{"compound": "SrMnO3 (100)/TiO2 (112) [I4_1/amd]", "method": "r2SCAN+rVV10 with HSE06 band edges", "valence offset (film less substrate) [eV]": 0.63, "conduction offset (film less substrate) [eV]": -1.02}
{"compound": "BiGaTe", "space_group": "Pm", "method": "r2SCAN and r2SCAN+rVV10", "remark": "signs depend on the cell's orientation", "ions' part of the Pockels coefficient (r33) [pm/V]": 3.62, "ions' part of the Pockels coefficient (r11) [pm/V]": 0.14, "ions' part of the Pockels coefficient (r62) [pm/V]": -0.30, "ions' part of the Pockels coefficient (r21) [pm/V]": -0.10, "ions' part of the Pockels coefficient (r51) [pm/V]": 0.17, "ions' part of the Pockels coefficient (r53) [pm/V]": 0.20}
{"compound": "MnFe3Si4", "space_group": "R3", "system": "(3-1-21)-oriented surface", "method": "r2SCAN", "surface energy [J/m2]": 2.01}
{"compound": "CsAuHgS2", "space_group": "Cmme", "method": "r2SCAN", "lattice constant a [Å]": 6.830, "lattice constant b [Å]": 13.72, "lattice constant c [Å]": 6.308, "density [g/cm³]": 6.681, "mean distance to the nearest neighbour [Å]": 2.632}
{"compound": "Mg7Al10", "space_group": "R-3m", "method": "r2SCAN", "nearest neighbours (Al–Al) [Å]": 2.61, "nearest neighbours (Mg–Al) [Å]": 2.72, "nearest neighbours (Mg–Mg) [Å]": 3.07}
{"compound": "Ca4Bi2N", "space_group": "I4/mmm", "method": "r2SCAN+rVV10", "electrons per atom (filled shells, Bi 6s)": 1.8, "band centre from the Fermi level (filled shells, Bi 6s) [eV]": -9.69, "electrons per atom (filled shells, Bi 6p)": 4.7, "band centre from the Fermi level (filled shells, Bi 6p) [eV]": -1.01, "electrons per atom (filled shells, N 2p)": 4.8, "band centre from the Fermi level (filled shells, N 2p) [eV]": -1.25}
{"compound": "BaZnF4 (010) with a δ-NbN (100) overlayer", "method": "r2SCAN+rVV10 with HSE06 band edges", "remark": "this method failed a lab check: a barrier's change between two metals on one substrate", "electron barrier [eV]": 0.472, "hole barrier [eV]": 6.69}
{"compound": "K5NaCe2(SO4)6", "space_group": "C2/m", "method": "r2SCAN+U", "rms displacement at 298 K (O, a) [Å]": 0.119, "rms displacement at 298 K (O, b) [Å]": 0.122, "rms displacement at 298 K (O, c) [Å]": 0.128}
{"compound": "Co9Cu2Pd", "space_group": "Immm", "method": "r2SCAN", "volume [Å³/atom]": 11.4}
{"compound": "VNO2F6", "space_group": "Cmmm", "system": "external pressure of 0.5 GPa", "method": "r2SCAN+D3(BJ)", "volume [Å³/atom]": 11.7}
{"compound": "LaHfCo6B4", "space_group": "Pmmm", "method": "r2SCAN", "resistivity times mean free path along worst axis [×10⁻¹⁶ Ω m²]": 105}
{"compound": "copper(I) iodide", "space_group": "P3m1", "method": "HSE06", "calculated band gap [eV]": 2.95, "expt.": "CuI (γ, zincblende, F-43m): band gap = 3.12 eV (0 K, direct)"}
{"compound": "C17H20F2N4O3S", "space_group": "P1", "method": "r2SCAN+rVV10", "volume [Å³/atom]": 8.8, "expt.": "volume = 9.35 Å³/atom (293 K, diffraction)"}
{"compound": "LaNbRh2Sb2", "space_group": "Pmn2_1", "method": "r2SCAN", "mean Bader basin volume (La) [Å³]": 22.1, "mean Bader basin volume (Nb) [Å³]": 15.7, "mean Bader basin volume (Rh) [Å³]": 21.6, "mean Bader basin volume (Sb) [Å³]": 27.5}
{"compound": "sperrylite (platinum diarsenide)", "method": "r2SCAN", "shear modulus [GPa]": 99.3, "Young's modulus [GPa]": 245, "Poisson ratio": 0.23, "density [g/cm³]": 10.6, "hydrostatic bulk modulus [GPa]": 153, "universal anisotropy index": 0.32, "expt.": "density = 10.59 g/cm³ (sperrylite, calculated from X-ray cell), bulk modulus = 220 GPa (high-pressure equation of state)"}
{"compound": "cesium lead iodide", "space_group": "Cmcm", "system": "(001) in-plane biaxial strain of +0.8%", "method": "r2SCAN", "lattice constant a [Å]": 4.821, "lattice constant b [Å]": 15.97, "lattice constant c [Å]": 12.34, "density [g/cm³]": 5.040, "mean distance to the nearest neighbour [Å]": 3.377, "shortest distance from Cs to its first shell of neighbours [Å]": 3.887}
{"compound": "Sr3Cu3(PO4)4", "space_group": "C2/c", "method": "r2SCAN+U", "electrons per atom (filled shells, Cu 3d)": 9.2, "band centre from the valence band top (filled shells, Cu 3d) [eV]": -3.53, "electrons per atom (filled shells, P 3p)": 1.0, "band centre from the valence band top (filled shells, P 3p) [eV]": -5.21, "electrons per atom (filled shells, O 2p)": 5.1, "band centre from the valence band top (filled shells, O 2p) [eV]": -3.08}
{"compound": "CaY3S4", "space_group": "I4/mmm", "method": "r2SCAN", "resistivity times mean free path along worst axis [×10⁻¹⁶ Ω m²]": 29.9}
{"compound": "Sr2TiPt4Ge3", "space_group": "P-4m2", "method": "r2SCAN", "plasma frequency [eV]": 2.90, "rms Fermi velocity [×10⁵ m/s]": 3.95, "resistivity times mean free path [×10⁻¹⁶ Ω m²]": 25.2, "lowest plasma frequency [eV]": 1.40, "highest plasma frequency [eV]": 3.42, "resistivity times mean free path along best axis [×10⁻¹⁶ Ω m²]": 18.9}
{"compound": "Hg3ZnS2Te2", "space_group": "Pmm2", "method": "LDA", "lowest optical phonon at the zone centre (negative if imaginary) [cm⁻¹]": 11.58}
{"compound": "silver tetrafluoroaurate", "space_group": "I4/mcm", "method": "PBE0", "electronic permittivity": 2.75, "lowest optical vibration at Γ [cm⁻¹]": 44, "highest vibration at Γ, with the longitudinal shift [cm⁻¹]": 631}
{"compound": "Ca2Pd5Zn2Ga", "space_group": "P4/mbm", "method": "r2SCAN", "plasma frequency [eV]": 4.31, "rms Fermi velocity [×10⁵ m/s]": 6.47, "resistivity times mean free path [×10⁻¹⁶ Ω m²]": 18.1, "lowest plasma frequency [eV]": 3.63, "highest plasma frequency [eV]": 5.43, "resistivity times mean free path along best axis [×10⁻¹⁶ Ω m²]": 12.5}
{"compound": "moganite (silica)", "method": "r2SCAN", "elastic constant (C11) [GPa]": 85.5, "elastic constant (C12) [GPa]": 6.8, "elastic constant (C13) [GPa]": 4.9, "elastic constant (C22) [GPa]": 62.0, "elastic constant (C23) [GPa]": -8.6, "elastic constant (C33) [GPa]": 89.1}
{"compound": "Ni2MnIn", "space_group": "I4/mmm", "method": "r2SCAN", "colour CIELAB (L*)": 76, "colour CIELAB (a*)": -4, "colour CIELAB (b*)": 13, "colour CIELAB (C*)": 14}
{"compound": "Y5ScN6", "space_group": "C2/m", "system": "N(i), growth conditions most conducive to defect formation", "method": "r2SCAN with HSE06 band edges", "remark": "further charges may be stable", "formation energy with Fermi level at valence band top (charge +2) [eV]": 2.19, "formation energy with Fermi level at valence band top (charge +1) [eV]": 2.37, "formation energy with Fermi level at valence band top (charge -1) [eV]": 3.54}
{"compound": "AlB2N3", "space_group": "Cmc2_1", "method": "HSE06", "calculated band gap [eV]": 5.77}
{"compound": "Y3Rh2Ge7", "space_group": "Cmmm", "method": "r2SCAN", "reflectance (450 nm) [%]": 57, "reflectance (550 nm) [%]": 55, "reflectance (633 nm) [%]": 57, "reflectance (650 nm) [%]": 57}
{"compound": "Sc3Ni20P6", "space_group": "Fm-3m", "method": "r2SCAN", "volume [Å³/atom]": 11.6}
{"compound": "ordered Zr0.2Ti0.8Rh", "space_group": "P4/mmm", "method": "r2SCAN", "states at the Fermi level per eV per atom of its element (Zr 4d)": 1.04, "states at the Fermi level per eV per atom of its element (Ti 3d)": 1.16, "states at the Fermi level per eV per atom of its element (Rh 4d)": 0.64}
{"compound": "B2NP", "space_group": "Pmn2_1", "method": "PET-MAD-S 1.6+D3(BJ) (machine-learned potential)", "lowest optical phonon at the zone centre (negative if imaginary) [cm⁻¹]": 260.3}
{"compound": "ScGeS", "space_group": "P4/nmm", "method": "PBEsol", "lowest optical phonon at the zone centre (negative if imaginary) [cm⁻¹]": 62.19}
{"compound": "Pt8Au", "space_group": "Immm", "method": "r2SCAN", "states at Fermi level with spin-orbit coupling [per eV per atom]": 1.34}